First-principles data

- trigonal Al2Tl2TeSe3 in No. 156: optPBE-vdW calculated band gap 0.00 eV
- AlTi4Se8 in F-43m: HSE calculated band gap 1.04 eV
- triclinic Li2Sr2BrCl5 in No. 1, in the unit cell of Li2Ca2BrCl5: HSE calculated band gap 6.42 eV
- RbAgUTe3 in Cmcm: r²SCAN+rVV10 calculated band gap 0.54 eV
- monoclinic V(NH3)3F3 in No. 14: HSE calculated band gap 3.56 eV
- orthorhombic MoRh2 in No. 63, in the unit cell of MoPd2: HSE calculated band gap 0.00 eV [experimental value: unstrained MoRh2 (ε, hexagonal, P63/mmc): band gap 0 eV (a metal, no gap)]
- Yb5Pd2 in C2/c: r²SCAN calculated band gap 0.00 eV
- hexagonal YbCdSn in No. 189: HSE calculated band gap 0.00 eV [experimental value: band gap 0 eV (a metal, no gap)]
- monoclinic In7GaAs4Sb4 in No. 6: SG4 calculated band gap 0.00 eV
- orthorhombic Y2Co2In in No. 65: r²SCAN calculated band gap 0.00 eV
- Mg2YSi2 in P4/mmm, +1.6% biaxial strain in the (001) plane, other dimensions held: HSEsol calculated band gap 0.00 eV
- rhombohedral Ca4MgTa3N8 in No. 166: r²SCAN calculated band gap 0.00 eV